Simulation summary

When RhSi (P21/c) is calculated with r2SCAN, the C44 is 116 GPa, the C55 is 102 GPa, the C66 is 136 GPa, the C15 is -5.9 GPa, the C25 is 5.3 GPa and the C35 is -52.9 GPa.
We ran r2SCAN on the Mg-Pd-Sn compound MgPd4Sn2 (R-3m) and found that its interband ε2 at 0.5 eV is 80, its interband ε2 at 0.75 eV is 22, its interband ε2 at 1 eV is 9.3, its interband ε2 at 1.25 eV is 4.8, its interband ε2 at 1.5 eV is 3.2 and its interband ε2 at 2 eV is 4.1.
When In3AsP2 (Cc) (at 600 K) is calculated with r2SCAN+rVV10, the lattice thermal conductivity along the a axis within a single 100 nm grain is 4.5 W/(m·K), the κL ∥ b (within one 100 nm grain) is 4.1 W/(m·K) and the intragranular κ_lat along the c axis (grain size 100 nm) is 4.5 W/(m·K).
We ran PBEsol on the Al-Co-Ni compound Al2Co5Ni (I4/mmm) (on the lattice of Fe2Co5Ni) and found that its density of states within about 0.2 eV of the Fermi energy is 1.406 states/eV per atom, its spin polarization near EF is -63.24 %, its maximum site-projected spin moment is 1.264 μB, its magneto-crystalline anisotropy energy per atom (positive values indicate an easy axis) is -0.031 meV atom⁻¹, its Ku is -0.466 MJ/m³ and its orbital magnetic moment μL of the most magnetic species is 0.071 μB.
When LuAuSi (lutetium gold silicide) (P-6m2) is calculated with r2SCAN, the reflectance dip wavelength is 700 nm and the dip reflectance is 53 %.
We ran PET-MAD-S 1.6 (machine-learned potential) on Zn3Be3SeTe5 (P3m1) and found that its E_f is -0.56 eV atom⁻¹.
When Ni15Te12O34Cl10 (P-1) is measured, the volume is 14.78 Å³/atom (293 K, diffraction). We ran r2SCAN+U on Ni15Te12O34Cl10 (P-1) and found that its volume per atom is 15.0 Å3/atom.
When Re(0001) on MoN(0001) (δ-MoN structure) is calculated with r2SCAN+rVV10, the ideal work of separation is 4.08 J m⁻², the work of adhesion (limited to the metal's work of cohesion) is 4.08 J m⁻², the contact angle is 74 degrees and the interface distance d_int is 1.06 Å.
When CuH3IO6·H2O (P2_12_12_1) is calculated with r2SCAN+rVV10, the C44 is 31.6 GPa, the C55 is 41.9 GPa and the C66 is 20.5 GPa.
When interstitial H in Sr2RhTaO6 (I4/m) is calculated with r2SCAN with HSE06 band edges, the N_unpaired (q = +1) is 0.00, the N_unpaired (q = 0) is 1 and the N_unpaired (q = -1) is 0.00.
We ran r2SCAN shifted to the HSE06 gap on SnHgTeO6 (P-31c) and found that its n⊥c (λ = 589 nm) is 2.11 and its refractive index nc at 589 nm is 2.09.
We ran r2SCAN + SOC on free carriers (electrons) in ZnGaAlO4 (zinc gallium aluminum oxide) (Imma) and found that its (PF/τ)_max (300 K) is 2.3 ×10¹⁰ W/(m K² s), its (PF/τ)_max (600 K) is 6.4 ×10¹⁰ W/(m K² s) and its (PF/τ)_max (900 K) is 12 ×10¹⁰ W/(m K² s).
When Zr3Fe (C2/m) is calculated with r2SCAN, the bare conduction-electron plasma energy Ep is 2.43 eV, the minimum Drude plasma frequency over polarization directions is 1.57 eV, the first (lowest) plasmon energy is 16.53 eV, the −Re(ε)/Im(ε) at a wavelength of 633 nm is 0.05, the αs (opaque sample) is 39 % and the luminous transmittance of a 10 nm thick film is 19 %.
We ran r2SCAN on CaMgPd2Ga2 (P-3m1) and found that its resistivity–mean free path product along the worst axis is 21.3 ×10⁻¹⁶ Ω m².
When beryllium substituting for boron (BeB) in Al3BC3 (P6_3cm) (site 4b at 1/3 2/3 0.26) is calculated with HSE06, the (0/-) CTL above the VBM is 0.16 eV and the (0/-) CTL below the CBM is 2.42 eV.
We ran r2SCAN on Ta at infinite dilution in L12-ordered AgCu3 (remark: it replaces Ag; with a chemical potential of 0.0 eV for the replaced atom) and found that its ΔH_sol (elemental solute reference) is 0.71 eV.
When neutral antisite zirconium on the hafnium sublattice (ZrHf) in Hf-Zr-Mn-Fe compound HfZrMnFe (F-43m) (32-atom cell) is calculated with PBEsol, the mean outward displacement of first-shell atoms from the defect site is 0.005 Å and the maximum host-atom displacement Δr_max is 0.008 Å.
We ran r2SCAN+rVV10 on Eu4OBr6 (P6_3mc) and found that its C11 is 62.7 GPa, its C12 is 29.5 GPa, its C13 is 25.4 GPa, its C33 is 56.5 GPa and its C44 is 14.0 GPa.
We ran r2SCAN+U on Rb3Na2UF9 (rubidium sodium uranium fluoride) (P-3m1) and found that its ΔE_hull is 65 meV atom⁻¹ and its calculated density is 4.35 g/cm^3.
When a (0 1 0) slab of Ti-Nb-Mo compound TiNbMo (Fmm2) is calculated with r2SCAN+rVV10, the work function Φ is 4.74 eV.
When the V-Cu compound VCu (P4/mmm) is calculated with MS2 (remark: doubtful: it relaxed to a cell whose proportions differ from the given one's by over 8%), the density of states within about 0.2 eV of the Fermi energy is 1.123 states/eV per atom and the mean Fermi velocity ⟨vF⟩ is 3.669 10⁵ m/s.
We ran r2SCAN on KFeAlH6 (potassium iron aluminum hydride) (P312) and found that its volume per atom is 10.4 Å3/atom.
When Li2CoOF3 (P41) is calculated with r2SCAN+U, the ΔE_hull is 93 meV atom⁻¹ and the calculated density is 3.41 g/cm^3.
We ran HSE06 on an oxygen vacancy defect (VO) in tetragonal yttrium oxyfluoride (P4/nmm) (remark: further charges may be stable) and found that its (2+/+) CTL above the VBM is 4.18 eV, its (2+/+) CTL below the CBM is 2.46 eV, its (+/0) CTL above the VBM is 4.60 eV, its (+/0) CTL below the CBM is 2.04 eV, its (0/-) CTL above the VBM is 6.04 eV and its (0/-) CTL below the CBM is 0.60 eV.